Experimental results

U2O5 (Pnma, 112 atoms per cell, diffraction) by measurement -> volume of the unit cell 1797 Å³, or 16.04 Å³ per atom
Fe3Ge (hexagonal D0_19 (ε), P63/mmc, Z = 2) by measurement -> volume of the unit cell 98.44 Å³, or 12.31 Å³ per atom
SrVSi2O7 (Cmcm, 44 atoms per cell, diffraction) by measurement -> volume of the unit cell 550.9 Å³, or 12.52 Å³ per atom
ScCo2Sn (Fm-3m, Z = 4, diffraction) by measurement -> volume of the unit cell 236.9 Å³, or 14.81 Å³ per atom
MnAs (NiAs type, P63/mmc, Z = 2, powder X-ray diffraction) by measurement -> volume of the unit cell 68.37 Å³, or 17.09 Å³ per atom
FeSb2O4 (P42/mbc, Z = 4, diffraction) by measurement -> volume of the unit cell 436.3 Å³, or 15.58 Å³ per atom
GeTe (rhombohedrally distorted NaCl type, R3m, hexagonal axes, 6 atoms per cell) by measurement -> volume of the unit cell 161.2 Å³, or 26.86 Å³ per atom
CuC4N10H6Cl (P2/c, 44 atoms per cell, 292 K, diffraction) by measurement -> volume of the unit cell 516.4 Å³, or 11.74 Å³ per atom